Compound, Symmetry, measured, Method, Remark, Result
a-Nb0.51Ti0.27La0.22O2.15, -, -, r2SCAN+rVV10, a learned potential made the glass, vibrational entropy at 300 K 2.42 k_B per atom; zero-point energy 69.0 meV/atom
Zr2Fe2Al, #71, -, DFT (r2SCAN), -, distance to the convex hull 148 meV/atom; E_coh 5.05 eV/atom; DOS at E_F 0.63 per eV per atom; band-structure Sommerfeld coefficient γ_band 7.40 mJ/(mol K²); ρ 6.34 g/cc
Y2Ru2Sn, #15, -, DFT (r2SCAN), -, distance to the convex hull 20 meV/atom; E_coh 5.35 eV/atom; DOS at E_F 0.28 per eV per atom; band-structure Sommerfeld coefficient γ_band 3.25 mJ/(mol K²); ρ 7.68 g/cc; ΔE_f with SOC -0.529 eV/atom
TiTa2Te6, #12, -, r2SCAN+rVV10, -, distance to the convex hull 30 meV/atom; E_coh 4.60 eV/atom; DOS at E_F 0.61 per eV per atom; band-structure Sommerfeld coefficient γ_band 12.87 mJ/(mol K²); ρ 7.81 g/cc; ΔE_f with SOC -0.529 eV/atom
Ag2Ga4Al3, #2, -, DFT (r2SCAN), -, distance to the convex hull 125 meV/atom; E_coh 2.99 eV/atom; DOS at E_F 0.29 per eV per atom; band-structure Sommerfeld coefficient γ_band 6.12 mJ/(mol K²); ρ 6.06 g/cc
Pt4Cu5Ag, #47, -, DFT (r2SCAN), -, distance to the convex hull 44 meV/atom; E_coh 4.62 eV/atom; DOS at E_F 0.52 per eV per atom; band-structure Sommerfeld coefficient γ_band 12.3 mJ/(mol K²); ρ 14.67 g/cc; ΔE_f with SOC -0.104 eV/atom
TaV3Mo4, #47, -, DFT (r2SCAN), -, distance to the convex hull 35 meV/atom; E_coh 5.68 eV/atom; DOS at E_F 0.65 per eV per atom; band-structure Sommerfeld coefficient γ_band 12.24 mJ/(mol K²); ρ 9.98 g/cc; ΔE_f with SOC -0.121 eV/atom
full-Heusler YPd2Sn, -, -, DFT (r2SCAN), -, distance to the convex hull 27 meV/atom; E_coh 4.78 eV/atom; DOS at E_F 0.46 per eV per atom; band-structure Sommerfeld coefficient γ_band 4.32 mJ/(mol K²); ρ 9.07 g/cc; ΔE_f with SOC -0.880 eV/atom
Ti4Ta2Zn3C3, #15, -, DFT (r2SCAN), -, distance to the convex hull 75 meV/atom; E_coh 5.74 eV/atom; DOS at E_F 0.42 per eV per atom; band-structure Sommerfeld coefficient γ_band 12.0 mJ/(mol K²); ρ 7.81 g/cc; ΔE_f with SOC -0.583 eV/atom
BaCr2As2, I4/mmm, "Sommerfeld coefficient = 19.3 mJ/(mol K²) (at a low temperature, by relaxation calorimetry, on a single crystal)", DFT (r2SCAN), -, distance to the convex hull 0.0 meV/atom; E_coh 3.69 eV/atom; DOS at E_F 0.56 per eV per atom; band-structure Sommerfeld coefficient γ_band 6.60 mJ/(mol K²); ρ 5.75 g/cc
Hg4BeSe5, #82, -, r2SCAN+rVV10, -, C_V at 50 K 116 J/(mol K); C_V at 100 K 179 J/(mol K); C_V at 200 K 221 J/(mol K); C_V at 298 K 235 J/(mol K); C_V at 600 K 245 J/(mol K); C_V at 1000 K 248 J/(mol K)
PtPd, #187, -, DFT (r2SCAN), -, lowest ω_opt(Γ) (< 0 if imaginary) 39.20 cm-1; mean linear expansion coefficient α at 300 K 10.92 ppm/°C; in-plane (⊥ c) coefficient of linear thermal expansion at 300 K 11.07 ppm/°C; linear thermal expansion coefficient parallel to the c axis at 300 K 10.64 ppm/°C; average Grüneisen parameter at 300 K 2.660; constant-pressure heat capacity at 300 K 52.06 J/(mol K)
BaUO2(PO4)F, #14, -, DFT (r2SCAN), -, phonon contribution to the entropy (T = 50 K) 27 J/(mol K); phonon contribution to the entropy (T = 100 K) 77 J/(mol K); phonon contribution to the entropy (T = 200 K) 164 J/(mol K); phonon contribution to the entropy (T = 298 K) 231 J/(mol K); phonon contribution to the entropy (T = 600 K) 375 J/(mol K); phonon contribution to the entropy (T = 1000 K) 494 J/(mol K)
ordered NbW0.5Mo0.5, #225, -, PBEsol+DMFT, -, Sommerfeld constant 2.716 mJ/(mol K²)
Y2TiNiSi2, #115, -, PBEsol+DMFT, -, Sommerfeld constant 29.352 mJ/(mol K²)
BaPtBi, #12, -, r2SCAN+rVV10, -, distance to the convex hull 15 meV/atom; E_coh 4.49 eV/atom; DOS at E_F 0.48 per eV per atom; band-structure Sommerfeld coefficient γ_band 3.39 mJ/(mol K²); ρ 9.74 g/cc; ΔE_f with SOC -0.808 eV/atom